Simulation summary

According to r²SCAN, Au2In3 (No. 164) has a mass per unit volume of 10.55 g/cm³, an energy above the convex hull of competing phases of 69 meV/atom, an atomisation energy per atom of 3.04 eV/atom and a DOS(EF) of 0.34 per eV per atom.
According to PBE+D3(BJ), zinc sulphide (No. 194) has a mean atomic volume of 16 Å³ per atom. As measured, ZnS (P63mc) has a volume of 19.81 Å³/atom (diffraction).
At the r2SCAN+D4 level, Sb3AsO2S4 (No. 4) shows a mh* along the lightest direction of 0.61 m0, a largest principal effective mass of holes of 4.97 m0, a separation ΔE between the top valence band and the next lower band at the hole band edge of 0.09 eV, an average in-plane mh* of 0.77 m0, a magnitude of the exchange splitting of the conduction band edge of 0.00 eV and a magnitude of the exchange splitting of the valence band edge of 0.00 eV.
At the PBEsol level, YGaN2 (P-4m2) (-1% biaxial strain in the (001) plane) shows a unit cell dimension a of 3.424 Å, a c-axis lattice parameter of 4.897 Å, a mass per unit volume of 5.399 g/cm³, a mean nearest-neighbor separation of 2.059 Å, a shortest Ga–neighbor distance in the first coordination shell of 2.009 Å and a largest Ga–ligand distance in the first coordination shell of 2.009 Å.